Calculated properties

| crystal | symmetry | system | theory | remark | result | measured |
|---|---|---|---|---|---|---|
| WO3(001)/NdN(100) | - | - | r2SCAN+rVV10 | - | work of separation 0.802 J/m²; shortest distance across 2.58 Å; interface dipole 2.78 eV | - |
| CaSc2Cu3 | P4/mmm, no. 123 | - | r2SCAN | - | interband ε2 (0.5 eV) 73; interband ε2 (0.75 eV) 42; interband ε2 (1 eV) 15; interband ε2 (1.25 eV) 8.3; interband ε2 (1.5 eV) 7.9; interband ε2 (2 eV) 8.2 | - |
| SrMg2Sb2 | P-3m1 | - | r2SCAN+rVV10 | without LO-TO splitting | highest zone-center phonon frequency 246 cm-1 | - |
| CaHPO4·2H2O | Cc, no. 9 | - | r2SCAN+rVV10 and r2SCAN | - | largest longitudinal e 0.43 C/m²; largest longitudinal d 5.4 pC/N; largest shear d 7.9 pC/N; size of hydrostatic d 3.8 pC/N; largest longitudinal g 95.8 mV m/N; largest thickness coupling k2 3.7 % | - |
| K2LiPaTe4 | P2/m, no. 10 | - | r2SCAN+rVV10 | - | electron mass (along b) 3.9 m_e | - |
| ZrTiGe2O8 | I-4, no. 82 | -1.2% isotropic strain within the (001) plane | mBJ | doubtful | hole mass (harmonic mean over directions) 1.911 m_e | - |
| HfVO4 | C2/m, no. 12 | - | r2SCAN | - | largest spin moment on one atom 0.796 μB | - |
| CaNd3Sc4Te8 | P-3m1 | - | r2SCAN | - | ratio of the second-greatest to the greatest of the three principal plasma energies 1; share of sunlight that a flat surface absorbs 61 %; transmittance of daylight through a film 10 nm thick 69 %; plasmonic quality −ε1/ε2 at 633 nm 0.00; reflectance at 633 nm 20 %; contrast of the reflectance between polarisations at 633 nm 2 points | - |
| Ti2S3 | P-31c, no. 163 | - | r2SCAN | - | electrons per atom (filled shells, Ti 3d) 2.8; band centre from the Fermi level (filled shells, Ti 3d) -3.18 eV; electrons per atom (filled shells, S 3p) 4.6; band centre from the Fermi level (filled shells, S 3p) -4.22 eV | - |
| alpha-NaCaAlF6 | - | - | r2SCAN | - | nearest neighbours (Al–F) 1.76 Å; nearest neighbours (Na–F) 2.18 Å; nearest neighbours (Ca–F) 2.19 Å | - |
| VRh3 | Pm-3m | - | r2SCAN | - | interband ε2 (0.5 eV) 38; interband ε2 (0.75 eV) 60; interband ε2 (1 eV) 93; interband ε2 (1.25 eV) 82; interband ε2 (1.5 eV) 69; interband ε2 (2 eV) 76 | - |
| β-CuSCN | P63mc, no. 186 | electron transport | r2SCAN+SOC | - | highest power factor over relaxation time (300 K) 27 ×10¹⁰ W/(m K² s); highest power factor over relaxation time (600 K) 57 ×10¹⁰ W/(m K² s); highest power factor over relaxation time (900 K) 82 ×10¹⁰ W/(m K² s) | - |
| Rb3ReO5 | P2/c | - | r2SCAN0 | - | net magnetic moment 0.0 μB/atom | - |
| film of CuAlSe2(110) on BeTe(110) | - | - | HSE06 | - | valence offset (film less substrate) -0.56 eV | - |
| TaPt3 | Fmmm, no. 69 | - | PET-MAD-S 1.6 (machine-learned potential) | - | volume 16 Å³/atom | TaPt3 (Pmmn): volume 15.39 Å³/atom (diffraction) |
| pyrochlore Cd2Os2O7 | - | - | r2SCAN | - | shear modulus 91.6 GPa; Young's modulus 236 GPa; Poisson ratio 0.29; density 8.99 g/cm³; hydrostatic bulk modulus 188 GPa; universal anisotropy index 0.10 | bulk modulus 190.4 GPa (pyrochlore, single crystal, 4 K, high-pressure single-crystal X-ray diffraction) |
| CaMg(HAsO4)2·2H2O | P-1, no. 2 | - | r2SCAN+rVV10 | - | mean electron effective mass 0.50 m_e | - |
| Cu3Mn2F12·12H2O | P-1, no. 2 | - | r2SCAN+U | - | electrons per atom (filled shells, H 1s) 0.3; band centre from the valence band top (filled shells, H 1s) -7.69 eV; electrons per atom (filled shells, F 2p) 5.7; band centre from the valence band top (filled shells, F 2p) -3.62 eV | - |
| Rb2YGaBr6 | P21/c, no. 14 | - | r2SCAN+rVV10 | - | volume 35 Å³/atom | - |
| BaB2Se4 | Cc, no. 9 | - | r2SCAN+rVV10 | - | elastic constant (C44) 23.2 GPa; elastic constant (C55) 22.7 GPa; elastic constant (C66) 16.8 GPa; elastic constant (C15) -9.7 GPa; elastic constant (C25) -2.0 GPa; elastic constant (C35) -23.6 GPa | - |
| Sr2AuP | Fm-3m, no. 225 | - | PBEsol | doubtful | static dielectric constant 42 | - |
| La3PdZn | C2/m, no. 12 | - | r2SCAN | - | colour CIELAB (L*) 84; colour CIELAB (a*) -3; colour CIELAB (b*) 5; colour CIELAB (C*) 6 | - |
| C2H8N4O3 | P21/c, no. 14 | - | r2SCAN+rVV10 | - | electron mass (at 5° from [101]) 2.2 m_e; electron mass (along b) 3.1 m_e; electron mass (at 16° from [10−1]) 8.0 m_e | - |
| SrAg8Se6 | R-3, no. 148 | - | r2SCAN | - | nearest neighbours (Ag–Se) 2.72 Å; nearest neighbours (Sr–Se) 3.08 Å | - |